formula  symmetry  case  theory  remark  result  lab value
CrB-type HfAl  Cmcm  -  r2SCAN  -  highest phonon frequency 407 cm-1; mean phonon frequency 201 cm-1; Debye temperature of the mean phonon frequency 385 K; widest phonon gap 77 cm-1; zero point energy 37.3 meV/atom; isochoric specific heat at 298 K 0.221 J/(g K)  -
TlTi2(PO4)3  R-3c  -  r2SCAN shifted to the HSE06 gap  -  onset of direct absorption at 1 per μm 4.20 eV; calculated onset above band gap 0.10 eV; onset of direct absorption at 10 per μm 4.29 eV; direct absorption at 589 nm 0.00 per μm; efficiency of an ideal solar cell 0.5 μm thick by direct absorption 0.0 %  -
ZnGeAsP  R3m, No. 160  -  r2SCAN  -  states at the Fermi level 0.033 per eV per atom  -
MgLaCu  P-62m, No. 189  V_La^{0}, 27-atom supercell, referenced to the pure elements  N12  doubtful: it includes the strain energy of another functional's geometry  defect formation energy 2.78 eV  -
CoCrGeO6  P4_2nm, No. 102  -  r2SCAN+U  -  site moments (Co) -0.15 μB; site moments (Cr) 1.50 μB  -
W2N3  Cm, No. 8  dilute-limit H incorporation  r2SCAN  -  heat of solution of H on N's site 1.62 eV; heat of solution of H on N's site at saturation 2.04 eV; change of volume by one atom of H on N's site 0.3 Å³  -
K2TlBr3  Immm, No. 71  -  r2SCAN shifted to the HSE06 gap + spin-orbit coupling  -  refractive index at long wavelengths 1.83; electronic permittivity 3.35; refractive index at 589 nm 1.89; birefringence at long wavelengths 0.051; birefringence at 589 nm 0.075; Abbe number 18  -
YTa7O19  P-6c2, No. 188  calculated at 300 K  r2SCAN  -  median speed (heat carriers along the best direction) 2.9 km/s; median lifetime (heat carriers along the best direction) 40 ps  -
Cu2HgI4  P-42m, No. 111  -  LDA  -  volume 30.7 Å³ per atom  volume = 32.40 Å³/atom (diffraction)
SrZnIn2Sn  I4mm  -  GAM  doubtful: it includes the strain energy of another functional's geometry  energy of formation 0.03 eV per atom  -
La2Rh4Ge3Sb  P-4m2  -  r2SCAN  -  plasma frequency 3.84 eV; rms Fermi velocity 4.82 ×10⁵ m/s; resistivity times mean free path 16.4 ×10⁻¹⁶ Ω m²; lowest plasma frequency 2.23 eV; highest plasma frequency 4.43 eV; resistivity times mean free path along best axis 12.4 ×10⁻¹⁶ Ω m²  -
LiYAg2P2  P-3m1, No. 164  -  PBEsol  -  lowest optical phonon at the zone centre (negative if imaginary) 69.21 cm⁻¹  -